Simulation summary

At the PET-MAD-S 1.6 (machine-learned potential) level, TiTaRhAl [P4mm, tetragonal] shows a volume per atom of 15.6 Å3/atom.
At the PBE level, Mn2Co3Ni3 [P4mm, tetragonal] shows a heat of formation of 0.00 eV/atom.
According to r2SCAN, LiInS2 [Pmc21, orthorhombic] has a heat of formation of -1.13 eV/atom.
At the r2SCAN+D4 level, Li2Ag4(CO3)3 [P1] shows a magnetic moment per atom of 0.00 μB/atom.
According to r2SCAN+rVV10, ZnBr3Cl [P21/m] has a ρ_calc of 4.04 g/cc, an energy relative to the most stable decomposition products of 15 meV per atom and a cohesive energy (E_coh) of 2.18 eV/atom.
According to r2SCAN+rVV10, Cs2MnF6 [Fm-3m, cubic] (remark: the magnetic order is undecided) has a maximum local magnetic moment of 2.43 Bohr magnetons, a magnetization of 0.20 T and a lowest energy among non-FM spin configurations, referenced to FM of 0.0 meV per magnetic atom.
At the HSE06 with spin-orbit coupling level, NaAsS2 [P21/c, monoclinic] shows a calculated VBM–CBM gap of 1.91 eV. In experiments on it, the band gap is 2.23 eV.
According to PBE+D3(BJ), cubic GaSb (remark: doubtful) has a longitudinal wave speed c_L in a polycrystal of 3.940 km s⁻¹, a S-wave velocity of the polycrystalline material of 2.199 km s⁻¹ and an elastic-constant Debye temperature T_D of 237.1 K. In the lab, it shows a longitudinal speed of sound of 4.26 km/s (298 K), a transverse speed of sound of 2.52 km/s and a Debye temperature of 265 K (bulk value).
At the r2SCAN level, Ta2GaC [R3m, rhombohedral] shows a volume per atom of 14.1 Å3/atom.
At the r2SCAN level, CaFeAsH [P4/nmm] shows a maximum local magnetic moment of 2.84 Bohr magnetons, a magnetization of 0.00 T and a lowest energy among non-FM spin configurations, referenced to FM of -265 meV per magnetic atom.
According to PBE, SnF3 [Pm-3m, cubic] has a ρ_calc of 3.61 g/cc, an energy relative to the most stable decomposition products of 107 meV per atom, a cohesive energy (E_coh) of 3.97 eV/atom and an electronic DOS g(E_F) of 0.18 per eV per atom.
At the r2SCAN level, Ca2Nb2O7 [Cc, monoclinic] shows a static dielectric constant κ of 118.1. As measured, Ca2Nb2O7 (monoclinic, P21) has a static permittivity of 45 (constant strain, 33 component).
According to r2SCAN+rVV10, RuPo2 [Pbcn, orthorhombic] has a magnetic moment per atom of 0.00 μB/atom.
At the r2SCAN level, Rb2HfGe3O9 [P63/m] shows a static dielectric constant κ of 9.5.
According to PBEsol, antifluorite Li2O has a calculated VBM–CBM gap of 4.89 eV. In the lab, it shows a band gap of 8.0 eV (single crystal).
At the PBE+D3(BJ) level, B1 RbBr shows a directionally averaged hole effective mass (harmonic mean) of 1.405 m_e.